With r2SCAN, we obtain for Be₄PN₂ (space group Fd3̄m) an atomic volume of 8.8 Å3/atom.
With r²SCAN+rVV10, we obtain for YSrBaH₇ (space group Cm) an atomic volume of 13.9 Å3/atom.
With r2SCAN, we obtain for Sr₂H₃I (space group P3̄m1) an atomic volume of 19.9 Å3/atom.
With PBE, we obtain for antifluorite Na₂S (space group Fm3̄m) an atomic volume of 23.6 Å3/atom. In experiments on it, the volume is 23.39 Å³/atom (diffraction).
Calculations on SnCdLi₂S₄ (space group Pmn2₁) with r²SCAN+rVV10 yield an atomic volume of 22.4 Å3/atom. Measurements on it find a volume of 22.48 Å³/atom (296 K, diffraction).
With r2SCAN, we obtain for ScBa₂F₇ (space group Immm) an atomic volume of 14.7 Å3/atom.
Calculations on CoCu₂O₃ (space group Pmmn) with r2SCAN yield an atomic volume of 10.2 Å3/atom. In the lab, it shows a volume of 9.98 Å³/atom (diffraction).
Calculations on InLaSiS₄ (space group Pna2₁) with r2SCAN yield an atomic volume of 26.9 Å3/atom.
Calculations on cubic InP (space group F4̄3m) (under biaxial strain of -1.5% in the (001) plane) with vdW-DF-C09 yield an atomic volume of 25.6 Å3/atom. When unstrained InP (F-43m) is measured, the volume is 25.27 Å³/atom (diffraction).
With PBEsol, we obtain for rock-salt ScS ([110] axis strained uniaxially by +2.25%) an atomic volume of 17.2 Å3/atom. When unstrained ScS (Fm-3m) is measured, the volume is 17.23 Å³/atom (diffraction).
With PBE, we obtain for HfTa₂C₃ (space group I4/mmm) an atomic volume of 11.6 Å3/atom.
With PBE, we obtain for RbClO3 (space group I-43m) an atomic volume of 20.5 Å3/atom. When RbClO3 (R3m) is measured, the volume is 17.51 Å³/atom (diffraction).
With r2SCAN, we obtain for Cd₂K₂GeAs (space group P4mm) an atomic volume of 27.7 Å3/atom.
Calculations on BaCdH4 (space group P21/c) with r2SCAN yield an atomic volume of 14.4 Å3/atom.
Calculations on NiScAsH (space group P6̄m2) with r2SCAN yield an atomic volume of 12.2 Å3/atom.
With WC, we obtain for ZnNaN (space group F4̄3m) an atomic volume of 12.2 Å3/atom.
With r²SCAN+D4, we obtain for C₂N₂S₂ (space group C2) an atomic volume of 18.9 Å3/atom.
With r²SCAN+rVV10, we obtain for Fe₅Li₃S₈ (space group P4̄) an atomic volume of 19.1 Å3/atom.
With PET-OMat-S+D3(BJ) (machine-learned potential), we obtain for wurtzite SiC (under biaxial strain of -0.75% in the (101̄0) plane) an atomic volume of 10.1 Å3/atom. When unstrained SiC (P63mc) is measured, the volume is 10.34 Å³/atom (diffraction).
With r2SCAN, we obtain for SrTeO₃ (space group R3m) an atomic volume of 18.3 Å3/atom. Experimentally, SrTeO3 (C2) has a volume of 17.89 Å³/atom (295 K, diffraction).
With LDA, we obtain for hexagonal ZnS (under biaxial strain of -0.75% in the (0001) plane) an atomic volume of 18.5 Å3/atom. Measurements on unstrained ZnS (P63mc) find a volume of 19.81 Å³/atom (diffraction).
With r²SCAN+rVV10, we obtain for Na2Hf(OH)6 (space group R-3) an atomic volume of 9.4 Å3/atom. Experiment gives Na2Hf(OH)6 (R-3) a volume of 9.84 Å³/atom (diffraction).
With rev-vdW-DF2, we obtain for PdI2Br2 (space group Cmmm) an atomic volume of 30.9 Å3/atom.
With EAM (force field), we obtain for MoTaW2 (space group P4mm) an atomic volume of 16.3 Å3/atom.
With r²SCAN+rVV10, we obtain for Zr3O5(SeO4) (space group P-3) an atomic volume of 14.2 Å3/atom.
With r²SCAN+U, we obtain for HfTl₂F₆ (space group Fm3̄m) an atomic volume of 18.6 Å3/atom.
With r2SCAN, we obtain for SmNi2Si2 (space group I4/mmm) an atomic volume of 15.2 Å3/atom. In experiments on it, the volume is 15.30 Å³/atom (diffraction).
Calculations on ordered AlAs₀.₂₅P₀.₇₅ (space group P4̄m2) with PBEsol yield an atomic volume of 21.1 Å3/atom.
Calculations on CdBe₃Te₄ (space group P4̄3m) with PBEsol yield an atomic volume of 25.0 Å3/atom.
With PBEsol, we obtain for NbZr₃C₄ (space group Pm3̄m) an atomic volume of 12.3 Å3/atom.
Calculations on ikunolite (Bi₄S₃) with r²SCAN+rVV10 yield an atomic volume of 28.5 Å3/atom. Measurements on it find a volume of 27.83 Å³/atom (diffraction).
Calculations on ordered RbMg₀.₅Zn₀.₅F₃ (space group P4/mmm) with r2SCAN yield an atomic volume of 13.6 Å3/atom.